Calculated properties

HfAlGe [Cmcm], element: Ge | PET-OMAD, harmonic (on a structure that the potential relaxed and DFT didn't) | upper-to-lower edge frequency ratio of the lowest phonon band gap (machine-learning potential, 1 if no gap) 1 | vibrational zero-point energy calculated with a machine learning force field 32.7 meV per atom | vibrational contribution to the entropy at T = 298 K (ML potential) 97.8 J/(mol K) | harmonic phonon heat capacity at 298 K calculated with a machine-learned potential 69.9 J/(mol K) | Ge-projected average phonon frequency ⟨ω⟩ (ML potential) 164 cm-1 | single-axis rms vibrational amplitude of germanium at 298 K with a machine learning interatomic potential 0.085 Å
Li3Cr2O5 [P1] | a learned potential, harmonic, on a structure that the potential relaxed and DFT didn't | upper-to-lower edge frequency ratio of the lowest phonon band gap (machine-learning potential, 1 if no gap) 1 | vibrational zero-point energy calculated with a machine learning force field 76.1 meV per atom | vibrational contribution to the entropy at T = 298 K (ML potential) 137 J/(mol K)
orthorhombic Ba₃In₂N₄ [Pnna] | a learned potential, harmonic, on a structure that the potential relaxed and DFT didn't | upper-to-lower edge frequency ratio of the lowest phonon band gap (machine-learning potential, 1 if no gap) 1.03 | vibrational zero-point energy calculated with a machine learning force field 42.7 meV per atom | vibrational contribution to the entropy at T = 298 K (ML potential) 280.8 J/(mol K)
rhombohedral RbLuO₂ [R-3m], element: Lu | PET-MAD, harmonic, on a structure that the potential relaxed and DFT didn't | upper-to-lower edge frequency ratio of the lowest phonon band gap (machine-learning potential, 1 if no gap) 1.23 | vibrational zero-point energy calculated with a machine learning force field 43.6 meV per atom | vibrational contribution to the entropy at T = 298 K (ML potential) 113.2 J/(mol K) | Lu-projected average phonon frequency ⟨ω⟩ (ML potential) 131 cm-1 | MLIP-predicted mean force constant ⟨k⟩ of Lu atoms 213 N/m | single-axis rms vibrational amplitude of lutetium at 0 K with a machine learning interatomic potential 0.0297 Å
rhombohedral Mn₅O₈ [R-3m] | PET-OMat, harmonic, on a structure that the potential relaxed and DFT didn't | upper-to-lower edge frequency ratio of the lowest phonon band gap (machine-learning potential, 1 if no gap) 1.02 | vibrational zero-point energy calculated with a machine learning force field 68.4 meV per atom | vibrational contribution to the entropy at T = 298 K (ML potential) 218 J/(mol K)
orthorhombic Pb₃O₄ [Pbam] | PET-MAD, harmonic (on a structure that the potential relaxed and DFT didn't) | upper-to-lower edge frequency ratio of the lowest phonon band gap (machine-learning potential, 1 if no gap) 1.09 | vibrational zero-point energy calculated with a machine learning force field 44.6 meV per atom | vibrational contribution to the entropy at T = 298 K (ML potential) 213.5 J/(mol K) | harmonic phonon heat capacity at 298 K calculated with a machine-learned potential 151.2 J/(mol K) [experimental value: Pb3O4 (P42/mbc): heat capacity = 146.9 J/(mol K) (298.15 K, evaluated table of thermochemical data); Pb3O4 (minium, P42/mbc): standard entropy = 211.3 J/(mol K) (298 K)]
orthorhombic Cs₂TlSrBr₅ [Cmc2₁] | PET-MAD, harmonic (on a structure that the potential relaxed and DFT didn't) | upper-to-lower edge frequency ratio of the lowest phonon band gap (machine-learning potential, 1 if no gap) 1 | vibrational zero-point energy calculated with a machine learning force field 12.6 meV per atom | vibrational contribution to the entropy at T = 298 K (ML potential) 523.8 J/(mol K) | harmonic phonon heat capacity at 298 K calculated with a machine-learned potential 221.4 J/(mol K)
Pd6SiSb2 [P-62m] | a learned potential, harmonic, on a structure that the potential relaxed and DFT didn't | upper-to-lower edge frequency ratio of the lowest phonon band gap (machine-learning potential, 1 if no gap) 1.25 | vibrational zero-point energy calculated with a machine learning force field 27.7 meV per atom | vibrational contribution to the entropy at T = 298 K (ML potential) 333.0 J/(mol K)
chalcopyrite AgGaSe₂, element: Ag | a learned potential, harmonic, on a structure that the potential relaxed and DFT didn't | upper-to-lower edge frequency ratio of the lowest phonon band gap (machine-learning potential, 1 if no gap) 1.05 | vibrational zero-point energy calculated with a machine learning force field 27.0 meV per atom | vibrational contribution to the entropy at T = 298 K (ML potential) 160.0 J/(mol K) | Ag-projected average phonon frequency ⟨ω⟩ (ML potential) 78 cm-1 | single-axis rms vibrational amplitude of silver at 298 K with a machine learning interatomic potential 0.178 Å [experimental value: standard entropy = 159.6 J/(mol K) (298 K, EMF)]
monoclinic PtSi₂As₂ [P2₁] | a learned potential, harmonic, on a structure that the potential relaxed and DFT didn't | upper-to-lower edge frequency ratio of the lowest phonon band gap (machine-learning potential, 1 if no gap) 1.27 | vibrational zero-point energy calculated with a machine learning force field 46.3 meV per atom | vibrational contribution to the entropy at T = 298 K (ML potential) 127.0 J/(mol K)
monoclinic ordered Rb₀.₈K₁.₂TlCl₃ [C2/m] | a learned potential, harmonic, on a structure that the potential relaxed and DFT didn't | upper-to-lower edge frequency ratio of the lowest phonon band gap (machine-learning potential, 1 if no gap) 1 | vibrational zero-point energy calculated with a machine learning force field 18.4 meV per atom | vibrational contribution to the entropy at T = 298 K (ML potential) 281.4 J/(mol K)
orthorhombic Tl₅Zn₂F₁₃ [Cmmm] | PET-MAD, harmonic, on a structure that the potential relaxed and DFT didn't | upper-to-lower edge frequency ratio of the lowest phonon band gap (machine-learning potential, 1 if no gap) 1 | vibrational zero-point energy calculated with a machine learning force field 35.3 meV per atom | vibrational contribution to the entropy at T = 298 K (ML potential) 678 J/(mol K)